DFT results

ZrGeH (Cmcm, orthorhombic) | r2SCAN | formation enthalpy -0.47 eV per atom
MoNbSi (P3m1, trigonal), on the lattice of TaNbSi | r2SCAN | phonon resistivity ρph perpendicular to c at T = 300 K 36.78 micro-ohm cm | c-axis electron-phonon resistivity at 300 K 42.74 micro-ohm cm | electron-phonon coupling strength λ 1.107 | electron mean free path λ (300 K) 2.720 nm
Hg₄TaCl₆ (C2/m, monoclinic) | r2SCAN+rVV10 | spectral width of the transparent region above the lowest plasmon frequency 0.00 eV | width of the photon-energy interval showing hyperbolic behaviour 2.05 eV | chroma C* 36 | CIELAB lightness 72 | color coordinate a* 2 | CIELAB yellow-blue coordinate b* 36
InGaN₂ (P3m1, trigonal), +2.4% biaxial strain in the (0001) plane | PBEsol | G_Hill 69.42 GPa | Young's modulus E in the Hill approximation 177.6 GPa | C11 223.1 GPa | C12 84.97 GPa | C13 82.40 GPa
MgMnNiGa (F-43m), double counting: fixed, kelvin: 600 | PBEsol+DMFT at 600 K with a fixed double counting, paramagnetic | DMFT-calculated electronic gap of the paramagnet 0.0 eV | maximum persistent local magnetic moment along one axis in the paramagnetic state (DMFT) 3.2 μB | largest equal-time local moment along one axis in DMFT 3.35 μB
Ca2Rh3Ga (R-3m) | PBEsol | V/N 17.3 Å³/atom
zinc-blende boron phosphide (F-43m, cubic), +1.2% uniaxial strain along [111] | GFN1-xTB (tight binding) | calculated band gap 2.06 eV [lab value: unstrained BP (zincblende, F-43m): band gap 2.1 eV (300 K)]
GdBO₃ (gadolinium borate) (Pm-3m, cubic) | r2SCAN | density 8.40 g/cm^3 | atomisation energy per atom 6.16 eV per atom
PbICl (lead chloride iodide) (P-62m, hexagonal) | r2SCAN+rVV10 | V/N 29.6 Å³/atom
Na₄ReO₄N (I4, tetragonal) | r2SCAN | modulus of rigidity (G) 31.4 GPa | modulus of elasticity 77 GPa
BiTeI (bismuth telluroiodide) (P3m1, trigonal), freestanding sheet, 2 layers | PET-MAD-S 1.6+D3(BJ) (machine-learned potential) | energy of cleavage 0.30 J m⁻²
zinc-blende aluminum phosphide (F-43m, cubic), +1.6% biaxial strain in the (110) plane | PBEsol | density 2.300 g/cm^3 | average nearest-neighbour interatomic distance 2.378 Å | d_min(P–first shell) 2.378 Å | longest P bond length in the first coordination shell 2.395 Å | out-of-plane strain normal to (110) -0.985 % [lab value: unstrained AlP (zincblende, F-43m): density 2.424 g/cm³ (calculated from crystal structure)]
LuAgGa (P-62m, hexagonal) | r2SCAN | net spin moment 0.00 μB per atom
SrBiI (I4/mmm, tetragonal) | r2SCAN+rVV10 | formation enthalpy -1.36 eV per atom
rutile germanium dioxide | LDA | calculated band gap 1.26 eV [lab value: band gap 4.68 eV (rutile)]
rock-salt SrTe (Fm-3m) | GW (G₀W₀@PBE) | calculated direct band gap 3.648 eV [lab value: smallest direct gap 3.6 eV (optical spectroscopy)]